Computed values

| formula | symmetry | functional | result | observed |
|---|---|---|---|---|
| ThBi$_2$O$_4$F$_2$ | C2/c | DFT-r2SCAN | computed least direct gap 3.74 eV | - |
| CaNb2O6 | C2/m | DFT-HSE06 | computed least direct gap 5.27 eV; computed band gap with spin-orbit coupling 5.27 eV | - |
| RbCuMgCl6 | C2 | r2SCAN+rVV10 | computed least direct gap 0.67 eV | - |
| RhPbKO$_4$ | Imma | DFT-HSE06 | computed least direct gap 1.60 eV; computed band gap with spin-orbit coupling 1.57 eV; computed least direct gap with spin-orbit coupling 1.57 eV | - |
| BiMg$_2$BaSb | P3m1 | DFT-HSE06 | computed least direct gap 1.55 eV; computed band gap with spin-orbit coupling 0.74 eV; computed least direct gap with spin-orbit coupling 1.05 eV | - |
| SnTl$_2$Cl$_4$F$_2$ | C2/m | r2SCAN+rVV10 | computed least direct gap 3.84 eV; computed band gap with spin-orbit coupling 3.31 eV | - |
| Ti$_2$SrBaO$_6$ | P4/mmm | r2SCANh | computed least direct gap 3.27 eV; computed band gap with spin-orbit coupling 3.04 eV; density 5.66 g/cm³; energy above competing phases 5 meV/atom | Ba0.5Sr0.5TiO3 (alloy, Pm-3m): optical gap 3.96 eV (film); Ti2SrBaO6 (alloy, Pm-3m): smallest direct gap 3.96 eV (film, optical transmittance) |
| PdS$_2$O$_7$ | Cmcm | DFT-HSE06 | computed least direct gap 2.55 eV; computed band gap with spin-orbit coupling 2.55 eV | - |
| BiLi$_6$RbO$_6$ | R$\bar{3}$m | DFT-HSE06 | computed least direct gap 3.35 eV; computed band gap with spin-orbit coupling 3.27 eV; computed least direct gap with spin-orbit coupling 3.40 eV | - |
| AlNa$_5$KAs$_3$ | P2$_1$/c | DFT-HSE06 | computed least direct gap 1.11 eV | - |
| PtK$_2$Br$_4$ | P4/mmm | DFT-HSE06 | computed least direct gap 2.79 eV; computed band gap with spin-orbit coupling 2.53 eV; computed least direct gap with spin-orbit coupling 2.53 eV | - |
| GaIn$_2$Cu$_3$Se$_6$ | C2 | DFT-HSE06 | computed least direct gap 0.95 eV | - |
| ThRaSb$_2$ | R$\bar{3}$m | DFT-HSE06 | computed least direct gap 0.86 eV; computed band gap with spin-orbit coupling 0.12 eV; computed least direct gap with spin-orbit coupling 0.51 eV | - |
| HgAgCl$_4$ | P2$_1$/c | DFT-HSE06 | computed least direct gap 1.49 eV; computed band gap with spin-orbit coupling 1.30 eV | - |
| InCdGeSb$_3$ | P2$_1$ | r2SCANh | computed least direct gap 1.12 eV; computed band gap with spin-orbit coupling 1.06 eV; density 5.45 g/cm³; energy above competing phases 78 meV/atom | - |
| C6H12Cl2GeSe2 | Cmc21 | r2SCAN+rVV10 | computed least direct gap 2.75 eV | - |
| RuKH$_2$Cl$_8$ | P$\bar{1}$ | DFT-HSE06 | computed least direct gap 1.95 eV | - |
| AuKI$_3$ | P2$_1$/c | DFT-HSE06 | computed least direct gap 0.87 eV; computed band gap with spin-orbit coupling 0.69 eV; computed least direct gap with spin-orbit coupling 0.69 eV | - |
| Mg$_2$SrO$_3$ | Immm | GW (G0W0@r2SCAN) | computed least direct gap 6.06 eV; quasiparticle weight at valence top 0.78; quasiparticle weight at conduction bottom 0.85; computed band gap with spin-orbit coupling 6.06 eV; computed least direct gap with spin-orbit coupling 6.06 eV | - |
| Ba5In4Te4S7 | Imm2 | AM05 | computed least direct gap 1.27 eV | band gap 2.13 eV (optical absorption edge) |
| RhPdMnO$_6$ | P$\bar{3}$1c | DFT-HSE06 | computed least direct gap 0.95 eV | - |
| Zn$_2$Ge$_2$AsP$_3$ | C2 | GW (G0W0@r2SCAN) | computed least direct gap 1.97 eV; quasiparticle weight at valence top 0.77; quasiparticle weight at conduction bottom 0.78; computed band gap with spin-orbit coupling 1.86 eV; computed least direct gap with spin-orbit coupling 1.95 eV | - |
| CoZnSr$_2$O$_4$ | P2$_1$/m | r2SCAN+U | computed least direct gap 2.47 eV | - |
| AgAuH2F8 | C2/m | DFT-HSE06 | computed least direct gap 1.98 eV; computed band gap with spin-orbit coupling 1.88 eV; computed least direct gap with spin-orbit coupling 1.91 eV | - |
| ULi$_5$Se$_5$ | C2/m | DFT-HSE06 | computed least direct gap 1.98 eV | - |
| Ti$_2$FeCaO$_6$ | P4$_2$/nmc | DFT-HSE06 | computed least direct gap 1.78 eV | - |
| Mn$_2$YS$_4$ | P$\bar{1}$ | DFT-HSE06 | computed least direct gap 1.20 eV | - |
| Al$_2$GeS | I$\bar{4}$2d | DFT-HSE06 | computed least direct gap 2.12 eV; computed band gap with spin-orbit coupling 1.74 eV | - |
| NaB3H8 | Pmmn | DFT-HSE06 | computed least direct gap 6.22 eV | - |
| Ti$_2$GeO$_6$ | Ibam | DFT-HSE06 | computed least direct gap 5.83 eV | - |
| AlSe | P63/mmc | GW (G0W0@r2SCAN) | computed least direct gap 3.52 eV; quasiparticle weight at valence top 0.78; quasiparticle weight at conduction bottom 0.80; computed band gap with spin-orbit coupling 2.39 eV; computed least direct gap with spin-orbit coupling 3.51 eV | - |
| C$_{18}$H$_{19}$NO$_2$ | P$\bar{1}$ | DFT-HSE06 | computed least direct gap 4.17 eV; computed band gap with spin-orbit coupling 4.17 eV | - |